Simulation summary

Formula	Space group	Theory	Remark	Formation energy from the elements [eV/atom]	expt.
MoV2S4Se2	P-3m1	vdW-DF2	doubtful	-0.8	-
YCu2PuO2S2	P4mm, #99	r2SCAN	-	-2.1	-
Sr4Mg3In	P4/mmm	r2SCAN	-	-0.2	-
Zr3TaGa2	P-3m1	PET-OMat-S (machine-learned potential)	-	-0.4	-
La2NSeF	C2/m	r2SCAN	-	-2.7	-
TlCr5Se8	C2/m	optB86b-vdW	-	-0.5	-
BiCuO2	C2/m, #12	r2SCAN	-	-0.9	-
Gd2Cu2O2SeS	P4mm, #99	r2SCAN	-	-2.2	-
La4RhPtBr2	P2/m, #10	r²SCAN+rVV10	-	-1.4	-
TaZn2	Fd-3m, #227	PBEsol	-	-0.1	-
rock salt AgCl	Fm-3m, #225	vdW-DF-cx	-	-0.5	formation enthalpy -127 kJ/mol (cubic, 298 K)
FeNiAl2	Fm-3m, #225	r2SCAN	-	-0.4	AlFe0.5Ni0.5 (alloy, Pm-3m): formation enthalpy -89 kJ/mol (high-temperature direct synthesis calorimetry)